triclinic C18H14CuN8 (P-1) was studied in r2SCAN+rVV10, where its vibrational entropy at 50 K equals 74 J/(mol K), its vibrational entropy at 100 K equals 184 J/(mol K), its vibrational entropy at 200 K equals 365 J/(mol K), its vibrational entropy at 298 K equals 517 J/(mol K), its vibrational entropy at 600 K equals 894 J/(mol K) and its vibrational entropy at 1000 K equals 1275 J/(mol K).

monoclinic Mo1 O4 Pt1 (P2/c) was studied in PBEsol+DMFT, where its electronic specific heat coefficient C_el/T equals 7.038 mJ/(mol K²).

monoclinic Ir1 Pt6 Rh1 (C2/m) was studied in r2SCAN, where its E above hull equals 35 meV per atom, its E_coh per atom equals 5.81 eV atom⁻¹, its density of states at the Fermi level equals 1.31 per eV per atom, its bare Sommerfeld coefficient equals 24.72 mJ/(mol K²), its theoretical density equals 20.29 g/cm^3 and its E_form (SOC) equals 0.023 eV atom⁻¹.

Within r2SCAN, orthorhombic Ag1 Ga2 Zn6 (Immm) is found to have an E above hull of 48 meV per atom, an E_coh per atom of 1.90 eV atom⁻¹, a density of states at the Fermi level of 0.21 per eV per atom, a bare Sommerfeld coefficient of 4.41 mJ/(mol K²) and a theoretical density of 7.21 g/cm^3.

Within r2SCAN, orthorhombic Ge4 La3 Ni2 Pd2 (Immm) is found to have an E above hull of 0.0 meV per atom, an E_coh per atom of 4.95 eV atom⁻¹, a density of states at the Fermi level of 0.65 per eV per atom, a bare Sommerfeld coefficient of 16.9 mJ/(mol K²) and a theoretical density of 7.71 g/cm^3.

hexagonal molybdenum trioxide (MoO3) (P63/m) was studied in r2SCAN, where its C_V,m at 50 K equals 12.8 J/(mol K), its C_V,m at 100 K equals 33.2 J/(mol K), its C_V,m at 200 K equals 58.4 J/(mol K), its C_V,m at 298 K equals 72.0 J/(mol K), its C_V,m at 600 K equals 89.6 J/(mol K) and its C_V,m at 1000 K equals 95.6 J/(mol K). Experiment gives MoO3 (orthorhombic, Pnma) a heat capacity of 75 J/(mol K) (298 K).

Within r2SCAN, monoclinic plutonium(IV) selenite (Pu(SeO3)2) (P21/c) is found to have a C_V,m at 50 K of 38.7 J/(mol K), a C_V,m at 100 K of 85.5 J/(mol K), a C_V,m at 200 K of 142.2 J/(mol K), a C_V,m at 298 K of 172.8 J/(mol K), a C_V,m at 600 K of 207.9 J/(mol K) and a C_V,m at 1000 K of 217.8 J/(mol K).

monoclinic Co1 K2 O2 (P21/c) was studied in r2SCAN+U, where its vibrational entropy at 50 K equals 16.0 J/(mol K), its vibrational entropy at 100 K equals 52.0 J/(mol K), its vibrational entropy at 200 K equals 111.0 J/(mol K), its vibrational entropy at 298 K equals 152.5 J/(mol K), its vibrational entropy at 600 K equals 233.0 J/(mol K) and its vibrational entropy at 1000 K equals 295.5 J/(mol K).

Within PBEsol+DMFT, tetragonal Al1 Co8 Ni6 Ru1 (I4/mmm) is found to have an electronic specific heat coefficient C_el/T of 204.6 mJ/(mol K²).

monoclinic C26H20CoN10S2 (C2/m) was studied in r2SCAN+rVV10, where its vibrational entropy at 50 K equals 83 J/(mol K), its vibrational entropy at 100 K equals 206 J/(mol K), its vibrational entropy at 200 K equals 425 J/(mol K), its vibrational entropy at 298 K equals 620 J/(mol K), its vibrational entropy at 600 K equals 1145 J/(mol K) and its vibrational entropy at 1000 K equals 1687 J/(mol K).

hexagonal In1 Sc2 Se1 (P63/mmc) was studied in r2SCAN, harmonic, at constant volume, where its r2SCAN harmonic phonon heat capacity at 298 K equals 94.0 J/(mol K).

tetragonal As3 Ca2 Pt7 Sc1 (I-4m2) was studied in r2SCAN, where its E above hull equals 0.0 meV per atom, its E_coh per atom equals 5.36 eV atom⁻¹, its density of states at the Fermi level equals 0.30 per eV per atom, its bare Sommerfeld coefficient equals 9.1 mJ/(mol K²), its theoretical density equals 11.99 g/cm^3 and its E_form (SOC) equals -0.970 eV atom⁻¹.

orthorhombic Fe1 Mn1 Ru2 (Imm2) was studied in r2SCAN, where its E above hull equals 89 meV per atom, its E_coh per atom equals 5.09 eV atom⁻¹, its density of states at the Fermi level equals 0.81 per eV per atom, its bare Sommerfeld coefficient equals 7.68 mJ/(mol K²) and its theoretical density equals 9.87 g/cm^3.

Mg2IrCu (P4/mmm) was studied in r2SCAN, where its E above hull equals 55 meV per atom, its E_coh per atom equals 3.85 eV atom⁻¹, its density of states at the Fermi level equals 0.30 per eV per atom, its bare Sommerfeld coefficient equals 2.80 mJ/(mol K²), its theoretical density equals 8.48 g/cm^3 and its E_form (SOC) equals -0.223 eV atom⁻¹.

Zr5Ru4Pd (P4/mmm) was studied in r2SCAN, where its E above hull equals 30 meV per atom, its E_coh per atom equals 6.46 eV atom⁻¹, its density of states at the Fermi level equals 0.53 per eV per atom, its bare Sommerfeld coefficient equals 12.4 mJ/(mol K²) and its theoretical density equals 9.12 g/cm^3.

tetragonal Hf2 Mo1 (P4/mmm) was studied in PBEsol+DMFT, where its electronic specific heat coefficient C_el/T equals 11.124 mJ/(mol K²).

Within r2SCAN+rVV10, amorphous Si54B34C12 at 2.315 g/cm³ (remark: a learned potential made the glass) is found to have a phonon entropy at 300 K of 1.83 k_B per atom and a vibrational zero-point energy of 82.6 meV per atom.

rhombohedral La2 O6 Sn1 Sr1 (R-3) was studied in r2SCAN, where its lowest zone-centre optic mode frequency (negative when imaginary) equals 108.2 cm⁻¹, its orientation-averaged linear thermal expansion coefficient α_L(300 K) equals 1.484 10⁻⁶/K, its average Grüneisen parameter at 300 K equals 0.196, its heat capacity C_p at 300 K equals 208.0 J/(mol K) and its entropy (298.15 K) equals 244.5 J/(mol K).

tetragonal P1 Sn1 Sr1 (P4/nmm) was studied in r2SCAN+rVV10, where its E above hull equals 0.0 meV per atom, its E_coh per atom equals 3.88 eV atom⁻¹, its density of states at the Fermi level equals 0.27 per eV per atom, its bare Sommerfeld coefficient equals 1.92 mJ/(mol K²), its theoretical density equals 4.65 g/cm^3 and its E_form (SOC) equals -0.891 eV atom⁻¹. In experiments on it, the Sommerfeld coefficient is 2.769 mJ/(mol K²) (by heat capacity, on a single crystal).

Within r2SCAN+rVV10, amorphous Ge23Se47Te30 (remark: a learned potential made the glass) is found to have a phonon entropy at 300 K of 5.23 k_B per atom and a vibrational zero-point energy of 24.9 meV per atom.

orthorhombic Ag6 Ga1 Mg5 (Immm) was studied in r2SCAN, where its E above hull equals 3 meV per atom, its E_coh per atom equals 2.56 eV atom⁻¹, its density of states at the Fermi level equals 0.26 per eV per atom, its bare Sommerfeld coefficient equals 7.3 mJ/(mol K²) and its theoretical density equals 6.56 g/cm^3.

Within r2SCAN+rVV10, harmonic, at constant volume, rhombohedral B3 K1 Si1 (R-3m) is found to have a r2SCAN harmonic phonon heat capacity at 298 K of 79.5 J/(mol K).

Within harmonic phonons (r2SCAN+U, with PBEsol+U's Born charges), Cu5O2(AsO4)2 (P-1) is found to have a r2SCAN+U top-to-bottom frequency ratio of the first phonon gap (1 if gapless) of 1.03, a zero-point energy (r2SCAN+U) of 69.0 meV per atom, a vibrational entropy at 298 K (r2SCAN+U) of 352 J/(mol K) and a harmonic lattice specific heat at T = 298 K at the r²SCAN+U level of 318 J/(mol K).

ZrTa3Fe8 (R3m) was studied in r2SCAN, where its E above hull equals 18 meV per atom, its E_coh per atom equals 5.67 eV atom⁻¹, its density of states at the Fermi level equals 0.87 per eV per atom, its bare Sommerfeld coefficient equals 24.7 mJ/(mol K²), its theoretical density equals 10.86 g/cm^3 and its E_form (SOC) equals -0.098 eV atom⁻¹.